With DFT (r2SCAN), we obtain for La2NiPt4As3 in P-4m2 a plasma frequency of 2.58 eV, a r.m.s. Fermi speed of 2.80 ×10⁵ m/s, an interconnect figure of merit ρλ of 22.6 ×10⁻¹⁶ Ω m², a minimum unscreened plasma frequency of 1.23 eV, a largest intraband plasma frequency of 3.04 eV and a figure of merit ρλ along the optimal transport axis of 16.4 ×10⁻¹⁶ Ω m². Calculations on conduction-band electrons in calcium bismuth oxide (CaBi4O9) in P2/c, no. 13 with HSE06 + spin-orbit coupling yield a maximum power factor divided by relaxation time at 300 K of 5.9 ×10¹⁰ W/(m K² s), a maximum power factor divided by relaxation time at 600 K of 14 ×10¹⁰ W/(m K² s) and a maximum power factor divided by relaxation time at 900 K of 20 ×10¹⁰ W/(m K² s). With r²SCAN+rVV10, we obtain for Ba8Se3S4 in C2/m, no. 12 an elastic modulus c11 of 88.2 GPa, an elastic modulus c12 of 12.6 GPa, an elastic modulus c13 of 12.9 GPa, an elastic modulus c22 of 87.8 GPa, an elastic modulus c23 of 13.2 GPa and an elastic modulus c33 of 87.6 GPa. With DFT (r2SCAN), we obtain for La6FeSn2 in Fm-3m an ε_1 at 633 nm of 3.8 and a dielectric loss factor ε″ at 633 nm wavelength of 17. With DFT (r2SCAN), we obtain for AuCuF6 in R-3 (remark: without LO-TO splitting) a top zone-centre optical mode of 556 cm-1. With r²SCAN with HSE06 band edges, we obtain for O vacancy in monoclinic Y2O3 in C2/m (site 4i at 0.03 0 0.66) (remark: further charges may be stable) a free-to-bound emission linewidth at 300 K (hole capture in charge state +1) of 0.69 eV. Calculations on Ar_i diffusion in zinc-blende aluminum arsenide in F-43m, no. 216 (q = 0) with hybrid DFT (HSE06) yield a three-dimensional migration energy of 1.17 eV. Calculations on calcium copper thorium sulfide (Ca2Cu2ThS5) in C2/m, no. 12 with DFT (r2SCAN) yield an E_form of -1.70 eV atom⁻¹. Calculations on alpha-oxygen (pressurized to 3 GPa) with PBEsol+SOC yield a largest local magnetic moment (spin contribution) of 0.807 μ_B and a largest absolute orbital contribution to an atom's magnetic moment of 0.001 μ_B. With DFT (r2SCAN), we obtain for La2MgZn5 intermetallic in Cmcm, no. 63 an imaginary part of the interband dielectric function at 3 eV of 8.0 and an imaginary part of the interband dielectric function at 5 eV of 6.5. With DFT (r2SCAN), we obtain for rubidium silver platinum fluoride (RbAgPtF6) in P312, no. 149 a nearest-neighbour bond length d(Pt–F) of 1.95 Å, a nearest-neighbour bond length d(Ag–F) of 2.45 Å and a nearest-neighbour bond length d(Rb–F) of 2.81 Å. With r²SCAN+rVV10, we obtain for SrCl2F8 in I422, no. 97 a G-modulus of 12 GPa and a modulus of elasticity of 31 GPa. Calculations on Rh4Pt3Cu intermetallic in C2/m, no. 12 with DFT (r2SCAN) yield a number of 4d electrons per rhodium atom in filled states of 8.2, an E_F-referenced center of mass of the occupied Rh 4d partial DOS of -2.77 eV, a number of 5d electrons per platinum atom in filled states of 8.9, an E_F-referenced center of mass of the occupied Pt 5d partial DOS of -3.83 eV, a number of 3d electrons per copper atom in filled states of 9.7 and an E_F-referenced center of mass of the occupied Cu 3d partial DOS of -2.54 eV. With DFT (r2SCAN), we obtain for Sr2TbCu2GaO7 in Ima2, no. 46 an average on-site IFC (Sr) of 112 N/m, an average on-site IFC (Tb) of 180 N/m, an average on-site IFC (Cu) of 240 N/m, an average on-site IFC (Ga) of 355 N/m and an average on-site IFC (O) of 169 N/m. Calculations on Li_Zn in magnesium zinc oxide (MgZnO2) in R-3m, no. 166 with DD-RSH-CAM (remark: further charges may be stable) yield a (+1/−1) charge transition level above the VBM of 1.12 eV and a (+1/−1) charge transition level below the CBM of 4.93 eV. Calculations on YTa2Fe9 intermetallic in R-3m, no. 166 with DFT (r2SCAN) yield an average Bader volume of Y of 13.9 Å^3, an average Bader volume of Ta of 16.0 Å^3 and an average Bader volume of Fe of 13.4 Å^3. With r²SCAN+rVV10, we obtain for mercury cadmium zinc telluride (Hg2Cd2ZnTe5) in I-4m2, no. 119 a bulk modulus divided by modulus of rigidity of 2.97, a P-wave velocity V_P of 3.12 km/s, a v_t of 1.50 km/s, a v_m of 1.69 km/s, a θ_D of 156 K and a glass limit of κ_lat of 0.33 W/(m·K). Calculations on C24H20Cl2CuN4O4 in P-1, no. 2 with r²SCAN+rVV10 yield an energy above the convex hull of 267 meV per atom, a cohesive energy E_c of 5.06 eV atom⁻¹ and a mass density of 1.78 g/cm³. With DFT (r2SCAN), we obtain for silver cobalt sulfide (AgCo5S8) in F-43m, no. 216 an Ag 4d projected DOS at the Fermi level (states/eV per Ag atom) of 0.17, a Co 3d projected DOS at the Fermi level (states/eV per Co atom) of 0.35 and a S 3p projected DOS at the Fermi level (states/eV per S atom) of 0.29. Calculations on TaNiCuSi2 in I-4m2 with hybrid DFT (HSE06) yield a volume per atom of 12.9 Å³/atom. Calculations on CaMg9Ag2 intermetallic in I41/amd, no. 141 with DFT (r2SCAN) yield a resistivity–mean free path product along the worst axis of 26.1 ×10⁻¹⁶ Ω m². With r²SCAN+rVV10 with HSE06 band edges, we obtain for a c-BN(110)/HfO2(010) (Pbca) heterostructure, lattice match 4 a VBM of the film relative to the substrate of 2.75 eV and a CBM of the film relative to the substrate of 2.53 eV. With r²SCAN+U, we obtain for silver copper cobalt oxide (Ag2CuCoO4) in P2/m, no. 10 an effective mass of holes in the b direction of 0.60 m₀ and a c-axis hole mass m_h,c of 1.1 m₀. With DFT (r2SCAN), we obtain for ScMn4Al8 intermetallic in I4/mmm, no. 139 a volume per atom of 14.9 Å³/atom. As measured, it has a volume of 14.99 Å³/atom (diffraction).